First-principles data

| compound | symmetry | case | method | remark | result | observed |
|---|---|---|---|---|---|---|
| K2NHS2O6 | C2/c, #15 | - | r2SCAN | - | cell volume per atom 13.9 Å³ per atom | volume 13.85 Å³/atom (diffraction) |
| Hf2AlC | R-3m | - | PET-OMat-S (machine-learned potential) | - | bulk modulus K 132 GPa | - |
| Cu2Zn3Ga | C2/m | - | r2SCAN | - | cell volume per atom 13.6 Å³ per atom | - |
| CrF2 | P21/c, #14 | - | r2SCAN+U | - | rms atomic displacement of chromium per Cartesian direction at 0 K 0.046 Å; rms atomic displacement of fluorine per Cartesian direction at 0 K 0.068 Å | - |
| Ba2Zr7O16(11-26) slab | R-3, #148 | - | r2SCAN | - | γ_surf 1.10 J/m^2 | - |
| C26H29NO6 | P1, #1 | - | r2SCAN+rVV10 | - | conduction-band density-of-states effective mass 11 m_e; effective density of states at the conduction band edge at 300 K 9.2e+20 per cm³; energy offset of the second conduction band from the first 0.10 eV; valence-band density-of-states effective mass 19 m_e; effective density of states at the valence band edge at 300 K 2.1e+21 per cm³; energy separation ΔE to the next valence band 0.38 eV | - |
| CsPbCoCl5 | C2/c, #15 | - | r2SCAN+U+rVV10 shifted to the HSE06 gap | - | refractive index extrapolated to infinite wavelength 1.77; optical permittivity ε_opt 3.14; real part of the complex refractive index at 589 nm 1.81; static electronic birefringence 0.038; optical birefringence at 589 nm 0.040; Abbe value 26 | - |
| La10US16 | P-4, #81 | - | r2SCAN | - | absolute value of the spin moment μ_S at the U site (SOC included) 2.49 μB; net spin magnetisation including spin-orbit coupling 3.02 μB per formula unit | - |
| epsilon-Fe2O3 | - | - | r2SCAN+U and HSE06 | - | optical permittivity ε_opt 5.60; ε_0 − ε_∞ 15.3; refr. index 2.37; linear birefringence 0.027; electronic zero-frequency reflectivity R(0) 0.165; electronic part of the polarisability (α_el) 7.72 Å³ per formula unit | Fe2O3 (R-3c): electronic permittivity 6.7 (single crystal, along c, infrared reflectivity); Fe2O3 (haematite, R-3c): refractive index 3 (at 589 nm, mean value), size of the birefringence 0.28 (at 589 nm) |
| NaAg3ZrSe4 | P-43m | -1% biaxial strain in the (111) plane | r2SCAN | - | strain energy per atom 0.582 meV/atom; ⟨σ_∥⟩ (tension positive) -0.327 GPa | - |
| orthorhombic YF3 | - | interstitial Cu (Cu_i) diffusion, 1+ charge state | HSE06 | this method missed its lab check | activation energy for migration along [0 1 0] 0.71 eV | - |
| CaPd3Ti4O12 | Im-3, #204 | positive charge carriers (holes) | r2SCAN+SOC | The undoped crystal's own electrons and holes change the coefficient by 10 μV/K or more up to 10¹⁹ per cm³ at 600 K and up to 10²⁰ at 900 K, and the second set's often at heavier doping and lower temperature too. Those values, of which some even have their sign reversed, hang on the gap, and on giving electrons and holes the same relaxation time. r2SCAN usually makes a gap too narrow. HSE06 gives these bands a gap of 2.12 eV; The holes are so heavy that they may hop rather than move in bands, which the calculation assumes | (S²σ/τ)_max at T = 300 K 13 ×10¹⁰ W/(m K² s); (S²σ/τ)_max at T = 600 K 19 ×10¹⁰ W/(m K² s); (S²σ/τ)_max at T = 900 K 17 ×10¹⁰ W/(m K² s) | - |